Simulation summary

1. MgBe2S3 [Cc]: r²SCAN constant-volume heat capacity at 50 K 12.6 J/(mol K), constant-volume heat capacity at 100 K 43.2 J/(mol K), constant-volume heat capacity at 200 K 93.0 J/(mol K), constant-volume heat capacity at 298 K 117.6 J/(mol K), constant-volume heat capacity at 600 K 140.4 J/(mol K), constant-volume heat capacity at 1000 K 146.4 J/(mol K)
2. cubic Co3 Ga1 [Fm-3m]: PBEsol+DMFT Sommerfeld coefficient γ 75.52 mJ/(mol K²)
3. orthorhombic Co3 Ni2 Pt1 W2 [Pmm2], lattice parameters set to Fe2Co3PtNi2 values: PBEsol+DMFT Sommerfeld coefficient γ 19.552 mJ/(mol K²)
4. tetragonal Al5 Sc1 Ti2 [I4/mmm]: r²SCAN E above hull 22 meV per atom, energy of cohesion 4.38 eV atom⁻¹, DOS at the Fermi level 0.54 per eV per atom, unrenormalized Sommerfeld coefficient γ0 10.24 mJ/(mol K²), theoretical density 3.44 g/cm^3
5. monoclinic As1 La6 S2 Te3 [C2/m]: r2SCAN+rVV10 E above hull 6 meV per atom, energy of cohesion 5.58 eV atom⁻¹, DOS at the Fermi level 0.40 per eV per atom, unrenormalized Sommerfeld coefficient γ0 11.3 mJ/(mol K²), theoretical density 6.24 g/cm^3, heat of formation with spin-orbit effects included -2.065 eV atom⁻¹
6. tetragonal Cr2 Ge2 Nb1 Zr1 [P4mm]: PBEsol+DMFT Sommerfeld coefficient γ 44.112 mJ/(mol K²)
7. tetragonal O1 V1 [P4/nmm]: PBEsol+DMFT Sommerfeld coefficient γ 5.430 mJ/(mol K²)
8. tetragonal Bi1 Ga1 In1 [I4mm]: r2SCAN+rVV10 E above hull 160 meV per atom, energy of cohesion 2.61 eV atom⁻¹, DOS at the Fermi level 0.48 per eV per atom, unrenormalized Sommerfeld coefficient γ0 3.42 mJ/(mol K²), theoretical density 8.60 g/cm^3, heat of formation with spin-orbit effects included 0.141 eV atom⁻¹
9. Ca3SeO6 [R-3]: r²SCAN constant-volume heat capacity at 50 K 17 J/(mol K), constant-volume heat capacity at 100 K 66 J/(mol K), constant-volume heat capacity at 200 K 146 J/(mol K), constant-volume heat capacity at 298 K 189 J/(mol K), constant-volume heat capacity at 600 K 231 J/(mol K), constant-volume heat capacity at 1000 K 243 J/(mol K)
10. monoclinic Ba1 S4 Sr1 V1 [P2_1/m]: r2SCAN+rVV10 constant-volume heat capacity at 50 K 58.8 J/(mol K), constant-volume heat capacity at 100 K 108.5 J/(mol K), constant-volume heat capacity at 200 K 146.3 J/(mol K), constant-volume heat capacity at 298 K 159.6 J/(mol K), constant-volume heat capacity at 600 K 170.8 J/(mol K), constant-volume heat capacity at 1000 K 172.9 J/(mol K)
11. monoclinic Fe1 Ir1 Te4 [P2_1/c]: r²SCAN E above hull 60 meV per atom, energy of cohesion 3.66 eV atom⁻¹, DOS at the Fermi level 0.14 per eV per atom, unrenormalized Sommerfeld coefficient γ0 2.04 mJ/(mol K²), theoretical density 9.03 g/cm^3, heat of formation with spin-orbit effects included -0.170 eV atom⁻¹
12. IrCu [Pm-3m]: PBEsol+DMFT Sommerfeld coefficient γ 12.220 mJ/(mol K²)
13. orthorhombic Ca1 Ga6 La5 [Cmmm]: r²SCAN E above hull 77 meV per atom, energy of cohesion 3.83 eV atom⁻¹, DOS at the Fermi level 0.53 per eV per atom, unrenormalized Sommerfeld coefficient γ0 15.1 mJ/(mol K²), theoretical density 6.04 g/cm^3
14. tetragonal Rh1 W1 [P4/mmm]: r²SCAN standard entropy at 298.15 K 67.30 J/(mol K)
15. monoclinic Co2 Ir1(001) slab [C2/m], t_film = 17.5 Å: PBEsol+DMFT Sommerfeld coefficient γ 36.27 mJ/(mol K²)
16. orthorhombic S2 Sc2 Te1 [Immm]: r2SCAN, harmonic first phonon band gap edge ratio from r2SCAN (upper/lower, 1 when there is no gap) 1.04, zero-point energy EZP from r2SCAN phonons 35.9 meV per atom, harmonic vibrational entropy at 298 K from r2SCAN 158.5 J/(mol K)
17. LaBiSnO6 [P-31c]: r²SCAN vib. entropy (50 K) 18.9 J/(mol K), vib. entropy (100 K) 57.6 J/(mol K), vib. entropy (200 K) 134.1 J/(mol K), vib. entropy (298 K) 198.0 J/(mol K), vib. entropy (600 K) 335.7 J/(mol K), vib. entropy (1000 K) 446.4 J/(mol K)
18. hexagonal Ga3 Ni1 Ru2 Zr3 [P-62m]: PBEsol+DMFT Sommerfeld coefficient γ 16.272 mJ/(mol K²)
19. BaInAl [Pnma]: r²SCAN E above hull 13 meV per atom, energy of cohesion 3.14 eV atom⁻¹, DOS at the Fermi level 0.14 per eV per atom, unrenormalized Sommerfeld coefficient γ0 1.02 mJ/(mol K²), theoretical density 5.17 g/cm^3
20. rhombohedral Ga1 Ni1 Sc4 Zn2 [R-3m]: r²SCAN E above hull 20 meV per atom, energy of cohesion 3.81 eV atom⁻¹, DOS at the Fermi level 0.58 per eV per atom, unrenormalized Sommerfeld coefficient γ0 10.96 mJ/(mol K²), theoretical density 5.14 g/cm^3
21. CuGaSe2 [P-4m2]: r²SCAN mean linear thermal expansivity at 300 K 8.843 ppm/°C, mode-averaged Grüneisen parameter at T = 300 K 1.048, heat capacity at 300 K under constant pressure 95.28 J/(mol K), standard entropy at 298.15 K 144.08 J/(mol K); vs expt.: CuGaSe2 (chalcopyrite, I-42d): linear thermal expansion coefficient 5.2 10⁻⁶/K (along c, 300 to 670 K)
22. double perovskite Sr2AlNbO6: r²SCAN constant-volume heat capacity at 50 K 30 J/(mol K), constant-volume heat capacity at 100 K 82 J/(mol K), constant-volume heat capacity at 200 K 154 J/(mol K), constant-volume heat capacity at 298 K 192 J/(mol K), constant-volume heat capacity at 600 K 231 J/(mol K), constant-volume heat capacity at 1000 K 243 J/(mol K)
23. monoclinic Al1 Au6 Pd2 [C2/m]: r²SCAN E above hull 49 meV per atom, energy of cohesion 3.83 eV atom⁻¹, DOS at the Fermi level 0.31 per eV per atom, unrenormalized Sommerfeld coefficient γ0 6.48 mJ/(mol K²), theoretical density 15.86 g/cm^3, heat of formation with spin-orbit effects included -0.235 eV atom⁻¹
24. tetragonal Ag1 Ga1 Te2 [P-4m2]: PET-OMAD-S (machine-learned potential) minimum optical phonon frequency ω_min at the Γ point (imaginary modes negative) 41.54 cm-1, mean linear thermal expansivity at 300 K 7.548 ppm/°C, mode-averaged Grüneisen parameter at T = 300 K 0.790, heat capacity at 300 K under constant pressure 97.24 J/(mol K), standard entropy at 298.15 K 178.16 J/(mol K); vs expt.: Ag1 Ga1 Te2 (I-42d): standard entropy 186.8 J/(mol K) (298 K, EMF); Ag1 Ga1 Te2 (chalcopyrite, I-42d): linear thermal expansion coefficient 9.12 10⁻⁶/K (301 K, average over axes, X-ray powder diffraction)
25. V5Cu [Cmmm]: PBEsol+DMFT Sommerfeld coefficient γ 19.806 mJ/(mol K²)
26. RuIr5 [Cmmm], +2% biaxial strain in the (001) plane: PBEsol+DMFT Sommerfeld coefficient γ 13.536 mJ/(mol K²)
27. orthorhombic Al1 Cr1 Mg1 S4 [Imma]: r²SCAN constant-volume heat capacity at 50 K 18.2 J/(mol K), constant-volume heat capacity at 100 K 66.5 J/(mol K), constant-volume heat capacity at 200 K 128.8 J/(mol K), constant-volume heat capacity at 298 K 151.2 J/(mol K), constant-volume heat capacity at 600 K 168.0 J/(mol K), constant-volume heat capacity at 1000 K 172.2 J/(mol K)
28. orthorhombic Al2 Ba3 Sn2 [Immm]: r²SCAN constant-volume heat capacity at 50 K 90.3 J/(mol K), constant-volume heat capacity at 100 K 135.8 J/(mol K), constant-volume heat capacity at 200 K 161.0 J/(mol K), constant-volume heat capacity at 298 K 168.0 J/(mol K), constant-volume heat capacity at 600 K 172.9 J/(mol K), constant-volume heat capacity at 1000 K 174.3 J/(mol K)
29. rhombohedral Mo2 N3 Ta1 [R32]: PBEsol+DMFT Sommerfeld coefficient γ 8.682 mJ/(mol K²)
30. IrAu2Zn5 [I4/mmm]: r²SCAN E above hull 34 meV per atom, energy of cohesion 2.89 eV atom⁻¹, DOS at the Fermi level 0.24 per eV per atom, unrenormalized Sommerfeld coefficient γ0 4.48 mJ/(mol K²), theoretical density 12.93 g/cm^3, heat of formation with spin-orbit effects included -0.219 eV atom⁻¹
31. orthorhombic Al1 Ga1 La1 Zn2 [Imm2]: r²SCAN E above hull 6 meV per atom, energy of cohesion 3.20 eV atom⁻¹, DOS at the Fermi level 0.29 per eV per atom, unrenormalized Sommerfeld coefficient γ0 3.45 mJ/(mol K²), theoretical density 6.20 g/cm^3
32. ThCr2Si2-type YIr2Si2: r²SCAN electron–phonon coupling constant λ 0.34, percentage of the electron-phonon coupling constant λ from the three lowest branches 25 %, superconducting critical temperature Tc 0.00 K, superconducting critical temperature Tc (anisotropic calculation) 0.14 K, γ (with electron-phonon mass enhancement) 6.3 mJ/(K² mol of formula units), N(EF) for both spins 0.40 per eV per atom; vs expt.: YIr2Si2 (P4/nmm): superconducting temperature 2.52 K (by heat capacity, on a polycrystal), Sommerfeld coefficient 8 mJ/(mol K²) (from the heat capacity, on a polycrystal)